Calculated properties

* RbGeI3 [P212121, no. 19]: hybrid DFT (HSE06) theoretical band gap 2.8 eV
* PbCuLi2 [F-43m, no. 216], on the lattice of Li2CuSn: DFT (LDA) theoretical band gap 0.0 eV
* SrN2H6Cl2 [C2/m, no. 12]: hybrid DFT (HSE06) theoretical band gap 6.4 eV
* BiSrCsO3 [P63mc, no. 186]: DD-r²SCANH with spin-orbit coupling theoretical band gap 5.6 eV
* Ga3Ni2 [P-3m1, no. 164]: DFT-PBE theoretical band gap 0.0 eV
* AlB2P2As [I-4m2, no. 119]: WC theoretical band gap 0.5 eV
* NbTa2 [P-3m1, no. 164]: DFT (r2SCAN) theoretical band gap 0.0 eV
* wurtzite AlN [P63mc], +1.5% uniaxial strain along [11-20]: PBE+D3 theoretical band gap 4.3 eV [measured: unstrained AlN (adamantine, P63mc): band gap 6.2 eV (300 K)]
* AuRbS2 [P4/mbm, no. 127]: hybrid DFT (HSE06) theoretical band gap 2.1 eV
* zinc-blende BeSe [F-43m], at 12 GPa: GW (G0W0@PBE) theoretical band gap 3.4 eV [measured: BeSe (adamantine, F-43m) at ambient pressure: band gap 4.3 eV (300 K)]
* cinnabar HgTe [P3121, no. 152]: hybrid DFT (HSE06) theoretical band gap 1.2 eV [measured: HgTe (F-43m): band gap 0.0 eV (300 K)]
* Ga4S3Te3 [Immm, no. 71]: DFT (LDA) theoretical band gap 0.0 eV
* α-LiAlO2 [R-3m]: GW (G0W0@PBE) theoretical band gap 8.9 eV
* layered LiCoO2 [R-3m]: hybrid DFT (HSE06) theoretical band gap 4.2 eV
* Hg3Tl2Se4 [Pnma, no. 62]: hybrid DFT (HSE06) theoretical band gap 1.5 eV [measured: Hg3Tl2Se4 (C2/c): optical gap 1.57 eV (at an unstated temperature)]
* GaMg3 [P63/mmc, no. 194]: DFT (r2SCAN) theoretical band gap 0.0 eV
* SnTiSr2O6 [I4/m, no. 87], -1.6% uniaxial strain along [100]: r²SCANh theoretical band gap 4.5 eV
* ThK2Cs3P3 [C2/m, no. 12]: r²SCAN+rVV10 theoretical band gap 1.5 eV
* YHI2 [P3m1]: r²SCAN+D4 theoretical band gap 2.0 eV
* Zr2CaBaO6 [P4/mmm, no. 123]: DFT-PBE theoretical band gap 3.2 eV
* InAlSb2 [P-4m2], -2.25% biaxial strain in the (001) plane, other dimensions held: DFT (LDA) theoretical band gap 0.6 eV
* LiZr [Pm-3m, no. 221], on the lattice of ZrRu: DFT (r2SCAN) theoretical band gap 0.0 eV
* Th2BiAsN2 [Amm2, no. 38]: r²SCAN+rVV10 theoretical band gap 0.0 eV
* TmOBr [P4/mmm, no. 123]: hybrid DFT (HSE06) (remark: 4f levels left out) theoretical band gap 1.9 eV